## CuGaCrO4 (No. 91)
r2SCAN+U results
electrons per atom (filled shells, Cu 3d): 9.2
band centre from the valence band top (filled shells, Cu 3d): -3.73 eV
electrons per atom (filled shells, Ga 4s): 0.5
band centre from the valence band top (filled shells, Ga 4s): -6.33 eV
electrons per atom (filled shells, Ga 4p): 0.7
band centre from the valence band top (filled shells, Ga 4p): -4.70 eV

## MgAgGa6 (No. 65)
DFT (r2SCAN) results
mean Bader basin volume (Mg): 6.4 Å³
mean Bader basin volume (Ag): 20.5 Å³
mean Bader basin volume (Ga): 19.8 Å³

## antiperovskite Sr3SnO (No. 221)
DFT (LDA) results
volume: 25.4 Å³ per atom

## CaBeCl4 (No. 141)
r2SCAN shifted to the HSE06 gap results
refractive index at long wavelengths: 1.70
electronic permittivity: 2.89
refractive index at 589 nm: 1.72
birefringence at long wavelengths: 0.032
birefringence at 589 nm: 0.033
Abbe number: 50

## MnC2N2S2 (C2/m), spins up-up-down
HSE06+D3(BJ) results
largest spin moment on one atom: 4.484 μB
energy relative to the parallel start: -29.43 meV per Mn atom
lab value: MnC2N2S2 (C2/m): ordered moment 4.02 μB (for Mn, at 1.5 K, by neutron diffraction, on a powder)

## NaBaAgSnSe4 (I-4)
r2SCAN+SOC results
valence spin splitting: 5 meV
valence spin splitting coefficient α: 0.16 eV Å
conduction spin splitting: 0.00 meV

## VPt3Se5Te3 (No. 156)
rVV10 results
density of states within about 0.4 eV of the Fermi level: 0.432 states/eV per atom
spin polarisation near the Fermi level: 46.71 %
largest spin moment on one atom: 1.713 μB

## ScFe4Al (No. 216), (100) facet, terminated by half a layer of Sc, with 2 Fe beneath
DFT (r2SCAN) results
tensile surface stress averaged over directions: 1.2 N/m